Computed values

r²SCAN gives TiPdCuAl (F-43m) an optical dielectric constant (real part, 633 nm) of 1.7 and an imaginary permittivity ε″ at 633 nm of 16.
r²SCAN+SOC gives Ag2HgSiSe3S (Cm) (remark: The undoped crystal's own electrons and holes change the coefficient by 10 μV/K or more up to 10¹⁸ per cm³ at 600 K and up to 10¹⁹ at 900 K, and the second set's often at heavier doping and lower temperature too. Those values, of which some even have their sign reversed, hang on the gap, and on giving electrons and holes the same relaxation time. r2SCAN usually makes a gap too narrow. HSE06 gives these bands a gap of 1.21 eV) an undoped electrical conductivity over relaxation time at 600 K of 0.0083 ×10¹⁸ per Ω m s and an undoped electrical conductivity over relaxation time at 900 K of 0.13 ×10¹⁸ per Ω m s.
r²SCAN predicts that ScIrGa (P-62m) has an average Bader charge of Sc of 1.63 e, an average Bader charge of Ir of -1.84 e and an average Bader charge of Ga of 0.21 e.
HSE gives Zr2N2Se (P63/mmc) (at 4 GPa) a volumetric change of -2.312 %.
GGA-PBEsol gives BaBe2Sb2 (I4/mmm) (remark: without LO-TO splitting) a top zone-centre optical mode of 450 cm^-1.
r²SCAN predicts that Ba2Rh2Sn3 (C2/m) has a cell volume per atom of 26.6 A^3/atom.
r²SCAN gives Y4Ni3Zn (Pmm2) a cell volume per atom of 20.8 A^3/atom.
HSE gives NbO (Pm-3m) (at 5 GPa) a theoretical bandgap of 0.00 eV. Experiment gives NbO (NaCl type, Pm-3m) at ambient pressure a band gap of 0 eV (a metal, no gap).
r²SCAN+rVV10 shifted to the HSE06 gap predicts that LaYS3 (Pnma) has a direct absorption edge (α = 1 μm⁻¹) of 3.58 eV, a theoretical absorption onset relative to the band gap of 0.32 eV, a direct absorption edge (α = 10 μm⁻¹) of 3.88 eV, an absorption coefficient at 589 nm from direct transitions of 0.00 per μm and a η_max of an ideal 0.5 μm thick solar cell (direct transitions only) of 1.1 %.
r²SCAN+rVV10 shifted to the HSE06 gap gives Ba2UPuS6 (P21/c) a refractive index nearly perpendicular to (100) at a wavelength of 589 nm of 2.80, a n_b(589 nm) of 2.86 and a refractive index (589 nm, 5° from c) of 3.08.
GGA-PBEsol predicts that Tb4GaSbS9 (Aea2) has a ΔE_f of -1.61 eV/atom.
r²SCAN+rVV10 gives SnTa2Te4 (P21/c) a K_0 of 38 GPa.
r²SCAN predicts that Mg3Pd2Zn2Ga4 (P-3m1) has a D(E_F) of 0.30 per eV per atom.
r²SCAN gives Sc2MnRh5B2 (P4/mbm) (remark: metallic, and in good metals electrons carry most of the heat) a B/G of 2.09, a v_l of 6.18 km s⁻¹, a transverse speed of sound of 3.34 km s⁻¹, an average sound velocity of 3.73 km s⁻¹, a Θ_D of 469 K and a minimum lattice contribution to the thermal conductivity of 1.3 W m⁻¹ K⁻¹.
r²SCAN+U predicts that KLiPuBr6 (P-31c) has a cell volume per atom of 35.1 A^3/atom.
HSE06+SOC predicts that holes in the valence band of ordered Mg0.25Hg0.75Se (I-42m) has a peak thermoelectric power factor per relaxation time at room temperature for a thermopower magnitude of 100 μV/K or more of 6.6 ×10¹⁰ W/(m K² s) and a peak thermoelectric power factor per relaxation time at 600 K for a thermopower magnitude of 100 μV/K or more of 24 ×10¹⁰ W/(m K² s).
r²SCAN predicts that Gd(OH)S (P21/m) has a net magnetic moment μ of 0.00 μ_B/atom.
r²SCAN+rVV10 predicts that KMnVTe3 (P21/m) has a ΔE_f of -0.76 eV/atom.
HSE gives S on P's site in orthorhombic SiP (Cmc21) (site 4a at 0 0.0 0.64) (remark: further charges may be stable) a transition level (+1/−1) above E_v of 1.57 eV and a transition level (+1/−1) below E_c of 0.30 eV.
r²SCAN gives LaMg3In4 (P4/mmm) a zz component of the In electric-field-gradient tensor in its principal axis system of -4.04 ×10²¹ V/m², a η of the EFG at In of 0.93, a magnitude of the In quadrupole coupling constant of 75.4 MHz and a highest pure quadrupole resonance frequency of indium of 11.7 MHz.
r²SCAN predicts that a (0 0 1) slab of Sr2MgReO6 (C2/m) (terminated by a half-occupied layer of Mg, with O beneath) has a Mg surface-atom displacement along the outward normal, referenced to the slab center of -0.29 Å.
r²SCAN predicts that ScMoO4 (P-1) (spin-restricted) has a theoretical bandgap of 0.99 eV.
r²SCAN gives Sc3Pt4Ga4 (Immm) an imaginary part of the interband dielectric function at 3 eV of 13 and an imaginary part of the interband dielectric function at 5 eV of 7.5.
PET-OMat-S (machine-learned potential) predicts that ZnSb2O6 (P-31m) has a single-crystal elastic constant C44 of 33.39 GPa, a ν (Hill average) of 0.320, a longitudinal sound velocity v_l (polycrystalline) of 5.474 km s⁻¹, a polycrystalline transverse sound velocity of 2.818 km s⁻¹ and a Debye temperature from elastic constants of 408.3 K. Experimentally, ZnSb2O6 (tetragonal trirutile, P42/mnm) has a Debye temperature of 539 K (ceramic, calorimetric, heat capacity).
r²SCAN gives Zn2(SeO4)(TeO3) (P21) a static relative permittivity of 9.9.
r²SCAN gives Ca2Ir3Sn (R-3m) a σ_abs/V for a small spherical nanoparticle in water at λ = 400–700 nm of 24 μm²/μm³ and a σ_abs/V for a small spherical nanoparticle in water at λ = 700–1350 nm of 3.5 μm²/μm³.
r²SCAN predicts that NaScF4 (P31) has a shear modulus of elasticity of 34.5 GPa, an E-modulus of 88.2 GPa, a Poisson's coefficient ν of 0.28, a D_calc of 3.21 g cm⁻³, a B of 65.7 GPa and a universal anisotropic index of 0.02.
r²SCAN gives Sr2LaSi4 (Immm) an electrical resistivity of a square nanowire 8 nm wide at room temperature (r2SCAN, with any SOC correction) of 54.8 μΩ-cm, an electron transport relaxation time τ_tr at room temperature (Drude model, r2SCAN, incl. any SOC correction) of 6.9 fs, a ρ_ph(77 K) from Ziman's formula (r2SCAN, with any SOC correction) of 10.91 μΩ-cm, an intraband plasma energy at the r2SCAN level of 3.23 eV, a relative increase in electron-phonon resistivity with temperature at room temperature in r²SCAN (spin-orbit correction included, if any) of 0.367 % per K and a ρ_max/ρ_min over directions (r2SCAN, SOC-corrected where applicable) of 2.80.
SCAN gives BaY2O4 (Pnma) a D_calc of 5.80 g cm⁻³.
r²SCAN predicts that CaIn2TiO6 (R3) has a static relative permittivity of 16.9.
r²SCAN gives a (3 1 0) slab of Sc5N4 (I4/m) a vacuum work function of 2.41 eV.
DD-RSH-CAM predicts that Hf_Zn in ZnSe has a zero-phonon energy for hole capture at a centre of charge +1 of 2.05 eV, a d_FC (hole capture, initial charge state +1) of 0.32 eV, a mean phonon energy E_ph for capture of a hole by the +1 charge state of 26 meV, a Huang–Rhys factor (lower bound) for hole capture in the +1 charge state of 12.4, a classical hole capture barrier from the configuration coordinate diagram (initial charge +1) of 2.34 eV and an emission peak energy for radiative hole capture in charge state +1 of 1.73 eV.